We ran DFT-HSE06 on trigonal K3MgCd2Cl9 (space group P-3m1) and found that its theoretical band gap is 4.19 eV.
We ran DD-r2SCANH with spin-orbit coupling on tetragonal Al2SbAs (space group P-4m2) and found that its theoretical band gap is 1.34 eV.
We ran DD-r2SCANH with spin-orbit coupling on monoclinic Ba2Mg3F10 (space group C2/m) and found that its theoretical band gap is 12.87 eV.
When hexagonal Am2AtBr3 (space group P63mc) is calculated with DFT-HSE06, the theoretical band gap is 1.88 eV.
Measurements on CdAl2Se4 (I-4) find a band gap of 3.08 eV (13 K, optical energy gap). When spinel CdAl2Se4 is calculated with DFT-HSE06, the theoretical band gap is 2.41 eV.
When orthorhombic Mg2NbN3 (space group Cmce) is calculated with SCAN+rVV10, the theoretical band gap is 1.77 eV.
When a (110) film of TiNb (about 10 Å thick, with Ta for the outermost Nb) is calculated with HSE12s, the theoretical band gap is 0.00 eV.
We ran DFT-HSE06 on a chemically disordered alloy of V0.5Mn0.5O2 (space group Pnma) and found that its theoretical band gap is 1.86 eV.
When Sc3Pt2Al (space group Immm) is calculated with HISS+SOC, the theoretical band gap is 0.00 eV.
When monoclinic Pb5Zr3Ti2O15 (space group Cm) is calculated with r2SCANh, the theoretical band gap is 3.84 eV.
In experiments on TiGe2 (Fddd), the band gap is 0 eV (metallic, no gap). We ran DFT-r2SCAN on ZrSi2-type TiGe2 and found that its theoretical band gap is 0.00 eV.
When orthorhombic AlSbO4 (space group Cmcm) (keeping the AlAsO4 lattice) is calculated with DFT-HSE06, the theoretical band gap is 3.38 eV.
We ran DFT-HSE06 on trigonal GaVO4 (space group P3121) and found that its theoretical band gap is 5.10 eV.
As measured, CuGaTe2 (I-42d) has a band gap of 1.24 eV (300 K, p-type). We ran DD-r2SCANH with spin-orbit coupling on chalcopyrite CuGaTe2 and found that its theoretical band gap is 0.99 eV.
We ran DFT-HSE06 on orthorhombic Cr2O5 (space group Pmmn) and found that its theoretical band gap is 2.99 eV.
When orthorhombic BaCaTi2O6 (space group Amm2) is calculated with DFT-HSE06, the theoretical band gap is 3.66 eV.
We ran MS1 on orthorhombic BaSrCu3O5 (space group Amm2) and found that its theoretical band gap is 0.00 eV.
We ran DFT-HSE06 on orthorhombic MgZn3S2Se2 (space group Fmm2) and found that its theoretical band gap is 2.99 eV.
When CoPt (phase not stated) is measured, the band gap is 0 eV (metallic, no gap). When tetragonal CoPt (space group I41/amd) is calculated with DFT-r2SCAN, the theoretical band gap is 0.00 eV.
We ran DFT-r2SCAN on orthorhombic Sr6Au5Bi (space group Cmmm) and found that its theoretical band gap is 0.00 eV.
When unstrained CaO (NaCl type, Fm-3m) is measured, the band gap is 7.0 eV (approximate value). We ran r2SCAN+rVV10 on rock-salt CaO (space group Fm-3m) (+1.2% uniaxial strain along [110]) and found that its theoretical band gap is 4.12 eV.
We ran DFT-HSE06 on MoMn2O6 (space group P-31m) (remark: doubtful) and found that its theoretical band gap is 0.46 eV.
We ran DFT-HSE06 on orthorhombic AgMg2InSe4 (space group Pmn21) and found that its theoretical band gap is 2.24 eV.
When orthorhombic Ti4SiC2S (space group Amm2) is calculated with DFT-r2SCAN, the theoretical band gap is 0.00 eV.